Calculated properties

Ti₂CN (R-3m) by r2SCAN => shear modulus 208 GPa, E 501 GPa; vs measured: Ti2CN (alloy, Fm-3m): Young's modulus 430 GPa (sound velocity)
Y₂SiO₅ (11-1) (C2/c)/CdAs₂ (100) (I4₁22) heterostructure by r2SCAN+rVV10 with HSE06 band edges => ΔE_v (Y₂SiO₅ relative to CdAs₂) -3.59 eV, ΔE_c (Y₂SiO₅ relative to CdAs₂) 2.06 eV
La₃Sc₂Al₃O₁₂ (Ia-3d), temperature: 300 by r2SCAN => largest principal value of the r2SCAN BTE lattice thermal conductivity tensor at 300 K 6.98 W m⁻¹ K⁻¹, average lattice thermal conductivity κ_L at 300 K without isotope scattering (Boltzmann transport equation, r2SCAN) 7.14 W m⁻¹ K⁻¹, τ_4ph⁻¹/τ_tot⁻¹ for heat-carrying modes (r2SCAN-BTE, T = 300 K) 3.4 %, MFP below which phonons contribute 50% of κ_lat at 300 K (r²SCAN, BTE) 215.3 nm, lattice thermal conductivity κ_a at 300 K from r2SCAN BTE calculations 6.98 W m⁻¹ K⁻¹, lattice contribution to the thermal conductivity along b at 300 K (Boltzmann transport, r2SCAN meta-GGA) 6.98 W m⁻¹ K⁻¹
Ba₃NbO₆ (P1) by r2SCAN => opposite-spin valence band edge below the VBM 0.08 eV, conduction band edge splitting ΔE_c between spin channels 2.80 eV
Cu2ZnSiTe2S2 (C2), interstitial H, in the growth that favours it most by r2SCAN with HSE06 band edges => E_form (E_F at midgap) 1.53 eV
Er2ReC2 (Pnma) by r2SCAN => Fermi-level DOS projected onto Er 5d orbitals (per eV per Er atom) 0.41, Fermi-level DOS projected onto Re 5d orbitals (per eV per Re atom) 0.44, Fermi-level DOS projected onto C 2p orbitals (per eV per C atom) 0.13
Ba₂FeInO₅ (Imma) by r2SCAN+U and HSE06 => static ε_r 16.5
PuSi₂ (plutonium disilicide) (P6/mmm) by r2SCAN (remark: metallic, and in good metals electrons carry most of the heat) => κ_e at 300 K (Wiedemann–Franz, PBEsol) 15 W m⁻¹ K⁻¹, Pugh's ratio B/G 1.52, longitudinal wave velocity 4.62 km/s, v_t 2.73 km/s, average sound velocity 3.03 km/s, T_Debye 339 K, κ_min 0.79 W m⁻¹ K⁻¹
PtPd2In (P4/mmm) by PBEsol+DMFT => largest long-lived d-shell local moment in the paramagnetic state 0.038 μ_B, max. d-shell μ_inst 0.713 μ_B, m*/m_band 1.033
Ag8Au2Zn (C2/m) by r2SCAN => CIELAB lightness L* 97, redness (a*) -4, b* 12, chroma C* 13
Fe3B7O13F (R3c) by r2SCAN+U => average Fe Bader charge 1.54 e, average B Bader charge 2.44 e, average O Bader charge -1.60 e, average F Bader charge -0.83 e
MgHg₄STe₄ (Imm2), -3% axial strain along [001] at fixed cross-section by MS2 => calculated E_gap 0.00 eV